First-principles data

Crystal, Space group, System, Functional, Remark, Result, measured
BaMnPF, "P4/nmm, #129", "(100) surface, 3.9 Å film", r2SCAN meta-GGA, -, mean nearest-neighbour distance 2.439 Å; vertical distance between the film's topmost and bottommost nuclei 2.211 Å; shortest interatomic distance 2.344 Å, -
Cu2TiS3, "Cmc2_1, #36", -, r2SCAN meta-GGA, -, minimum titanium–sulfur bond distance d_min 2.25 Å; minimum copper–sulfur bond distance d_min 2.27 Å, -
Ba3Au2In, "P4/mmm, #123", -, r2SCAN meta-GGA, -, elastic constant C11 48.2 GPa; elastic constant C12 22.2 GPa; elastic constant C13 23.0 GPa; elastic constant C33 49.9 GPa; elastic constant C44 15.6 GPa; elastic constant C66 17.8 GPa, -
chalcopyrite MgSiP2, I-42d, interstitial Si, r2SCAN with HSE06 band edges, further charges may be stable, E(2+/0) - E_VBM 0.92 eV; E_CBM - E(2+/0) 1.08 eV, -
Pn-3m SiC2N4(111) on P6_3/mmc WS2(0001), -, -, r2SCAN+rVV10, -, shortest interatomic distance across the interface 2.36 Å, -
Y4Ni2Zn3, P2/m, -, r2SCAN meta-GGA, -, Y 4d contribution to N(EF) in states per eV per Y atom 0.81; Ni 3d contribution to N(EF) in states per eV per Ni atom 0.35; Zn 3d contribution to N(EF) in states per eV per Zn atom 0.009, -
β-V2O5, P21/m, "(001) surface, ending in half a plane of O over O, from the bulk band edges", HSE06 hybrid DFT, -, E_vac − E_CBM 6.83 eV, V2O5 (Pmmn): surface electron affinity = 6.46 eV
BaRuOF4, "Pbcm, #57", -, r2SCAN meta-GGA, -, convex hull distance ΔE_hull 7 meV per atom; cohesive energy (E_coh) 4.91 eV per atom; crystallographic density Dx 5.55 g cm⁻³, -
Cd3BeTe4, "I-42m, #121", cadmium interstitial (Cd_i), r2SCAN+rVV10 with HSE06 band edges, further charges may be stable, unpaired-electron count n_unp at a net charge of +2 0.00; unpaired-electron count n_unp at a net charge of +1 1; unpaired-electron count n_unp at a net charge of 0 0.00, -
KBeH3, "P2_1/c, #14", -, r2SCAN meta-GGA, -, energy offset between the first and second valence bands 0.66 eV, -
CuAlTe2, Pm, holes, HSE06+SOC, -, maximum S²σ/τ at 300 K for abs(S) ≥ 100 μV/K 3.4 ×10¹⁰ W/(m K² s); maximum S²σ/τ at 600 K for abs(S) ≥ 100 μV/K 23 ×10¹⁰ W/(m K² s), -
Sr2PdNi3As4, "P-4m2, #115", -, BEEF-vdW, -, DOS near EF (about ±0.4 eV) 0.592 states/eV per atom, -
Föppl-structure dilithium peroxide, -, -0.5% uniaxial strain along [11-20], DD-RSH-CAM, -, "calculated direct gap Eg,dir 6.988 eV", "unstrained LiO (P63/mmc): optical gap = 3.0 eV (powder, 295 K, UV/Vis diffuse reflectance)"
Bi2FeSnO6, "P2_1/c, #14", -, HSE06 hybrid DFT, -, calculated minimum direct energy gap 3.05 eV; calculated band gap in the presence of spin-orbit coupling 2.48 eV, -
Sr2FeCrAsO3, "P4/nmm, #129", -, r2SCAN and PBEsol+U, -, ε(0) 21.0, -
NiCu4Al2, I4mm, -, DFT (PBEsol), -, ΔHf -0.06 eV per atom, -